When orthorhombic Ti-Ta compound Ti5Ta (space group #38) is calculated with PBEsol, the average DOS within approximately ±0.2 eV of the Fermi level is 1.402 states/eV per atom.
We ran PET-MAD-S 1.6 (machine-learned potential) on monoclinic Al4Ga2PNAs4 (space group #8) (shear strain of +1.5% between the [001] and [010] directions) and found that its E(ε) − E(0) is 0.715 meV per atom and its tangential stress is 0.780 GPa.
When orthorhombic holmium scandate (space group #62) is calculated with r2SCAN, the volume is 12 A^3/atom. Experiment gives it a volume of 12.26 Å³/atom (diffraction).
We ran r2SCAN on Sc4RuZn3 (space group P4/mmm) and found that its color coordinate L* is 73, its color coordinate a* is 3, its CIE 1976 b* coordinate is 0.00 and its CIELAB chroma C* is 3.
When trigonal MoWAs2Br2 (space group #156) is calculated with rev-vdW-DF2, the volume is 21 A^3/atom.
We ran HSE06 on hexagonal lithium barium arsenide LiBaAs (space group #187) and found that its calculated smallest direct band-gap energy Eg,dir is 1.22 eV and its calculated electronic band gap Eg with SOC included is 1.20 eV.
We ran r2SCAN on La6Al2O (space group Fm-3m) and found that its EFG Vzz (La) is -4.66 ×10²¹ V/m², its lanthanum electric field gradient (EFG) asymmetry parameter is 0.00, its magnitude of the La quadrupole coupling constant is 23.2 MHz, its max. NQR freq. (La) is 4.98 MHz, its EFG Vzz (Al) is 0.00 ×10²¹ V/m² and its EFG Vzz (O) is 0.00 ×10²¹ V/m².
When tetragonal ScZrSi2Bi2 (space group #99) is calculated with r2SCAN, the wavenumber of the lowest-lying optical phonon at the Brillouin zone centre (negative if imaginary) is 75.12 cm-1.
We ran HSE06 on monoclinic sodium rhenium nitride Na4ReN3 (space group #9) and found that its calculated smallest direct band-gap energy Eg,dir is 3.80 eV, its calculated electronic band gap Eg with SOC included is 3.62 eV and its calculated smallest direct gap including spin–orbit coupling (SOC) is 3.69 eV.
When Ti2NbSb (space group P4/mmm) is calculated with optB88-vdW, the average DOS within approximately ±0.2 eV of the Fermi level is 0.825 states/eV per atom and the mean Fermi velocity ⟨vF⟩ is 3.053 10⁵ m/s.
We ran r2SCAN+rVV10 on orthorhombic strontium calcium zinc selenide SrCa2ZnSe4 (space group #63) and found that its mean atoms-in-molecules (AIM) basin volume for Sr is 20.2 Å^3, its mean atoms-in-molecules (AIM) basin volume for Ca is 13.6 Å^3, its mean atoms-in-molecules (AIM) basin volume for Zn is 13.9 Å^3 and its mean atoms-in-molecules (AIM) basin volume for Se is 36.5 Å^3.
When orthorhombic Cr8Al7TlSb8O48 (space group #35) is calculated with r2SCAN+U, the modulus of rigidity (G) is 107 GPa and the elastic modulus is 277 GPa.
We ran r2SCAN on rhombohedral ScNb3P6O24 (space group #146) and found that its energy separation between the two highest valence bands is 0.00 eV.
We ran r2SCAN on YB2C (space group P42/mbc) and found that its EFG Vzz (Y) is -0.95 ×10²¹ V/m², its yttrium electric field gradient (EFG) asymmetry parameter is 0.69, its EFG Vzz (C) is 1.03 ×10²¹ V/m² and its carbon electric field gradient (EFG) asymmetry parameter is 0.06.
When orthorhombic La-Ga-Sn compound La2GaSn (space group #38) is calculated with r2SCAN, the mean atoms-in-molecules (AIM) basin volume for La is 27.2 Å^3, the mean atoms-in-molecules (AIM) basin volume for Ga is 30.5 Å^3 and the mean atoms-in-molecules (AIM) basin volume for Sn is 36.6 Å^3.
We ran r2SCAN on orthorhombic scandium aluminum silicide ScAlSi (space group #63) and found that its ratio of absorption cross-section to particle volume for a small sphere suspended in water at wavelengths of 400 to 700 nm is 12 μm²/μm³ and its ratio of absorption cross-section to particle volume for a small sphere suspended in water at wavelengths of 700 to 1350 nm is 4.2 μm²/μm³.
We ran PBEsol on Ge3Si5 (space group R3m) (-1.6% uniaxial strain along [0001]) and found that its wavenumber of the lowest-lying optical phonon at the Brillouin zone centre (negative if imaginary) is 57.23 cm-1.
When Y2NbS5 (space group C2/c) is calculated with r2SCAN+rVV10, the ΔEf is -1.9 eV per atom.
When orthorhombic Mg-Rh-Pt compound Mg5Rh2Pt (space group #55) is calculated with r2SCAN, the ε2 at 3 eV excluding the intraband (Drude) term is 11 and the ε2 at 5 eV excluding the intraband (Drude) term is 4.2.
We ran r2SCAN on orthorhombic calcium lutetium indium telluride Ca2LuInTe4 (space group #65) and found that its calculated bandgap is 0.9 eV.
When rhombohedral bismuth copper oxide BiCuO2 (space group #166) is calculated with r2SCAN, the ΔEf is -0.9 eV per atom.
We ran r2SCAN on monoclinic In-Sn compound In6Sn5 (space group #12) and found that its ε2 at 3 eV excluding the intraband (Drude) term is 8.3 and its ε2 at 5 eV excluding the intraband (Drude) term is 2.1.
We ran r2SCAN+rVV10 with HSE06 band edges on a Fm-3m zirconium nitride (100) contact on P6_3mc beryllium oxide (11-20) (remark: this method failed a lab check: a barrier's change between two metals on one substrate) and found that its n-type Schottky barrier height is 4.55 eV and its p-type Schottky barrier height is 5.04 eV.
We ran r2SCAN with HSE06 band edges on a Sb_Ge center in monoclinic Lu6Ge4O17 (space group #13) (Wyckoff position 4g (0.28, 0.08, 0.23)) (remark: further charges may be stable) and found that its transition level ε(+/-) measured from the VBM is 3.38 eV and its transition level ε(+/-) measured down from the CBM is 1.99 eV.